Simulation summary

Compound & Symmetry & Theory & ΔH$_f$ [eV per atom] & experimental value \\
\hline
barium bismuth tantalate & Fmm2, #42 & HSE06 & -2.4 & - \\
CrGe5Te6Se & R3m & r2SCAN & -0.2 & - \\
cubic CaZrO3 & Pm-3m & revPBE & -3.0 & CaZrO3 (Pnma): formation enthalpy = -1765.2 kJ/mol, or -3.6591 eV/atom (298 K) \\
HfTiPdCu & P4mm & r2SCAN & -0.4 & - \\
M'-type yttrium tantalate & - & optB86b-vdW & -3.5 & formation enthalpy = -2067 kJ/mol (M' monoclinic, powder, 298 K, oxide melt solution calorimetry with literature oxide enthalpies) \\
CdLi$_2$Se$_4$U & P2/m, #10 & r2SCAN & -1.3 & - \\
Co$_3$Cu$_6$TiZr$_2$ & Cmcm, #63 & SevenNet-l3i5 (machine-learned potential) & -0.2 & - \\
Ge$_{11}$O$_{24}$Pd & P1, #1 & r²SCANh & -1.7 & - \\
BaZrN2 & P4/nmm & r²SCAN+rVV10 & -1.6 & - \\
AgBr$_8$Ga$_2$ & C2/m, #12 & r²SCAN+rVV10 & -0.7 & - \\
As$_3$Sc$_3$Sr & C2/m, #12 & r2SCAN & -1.4 & - \\
Sr2ZnO2ClBr & I4mm & RPA@r²SCAN & -2.5 & - \\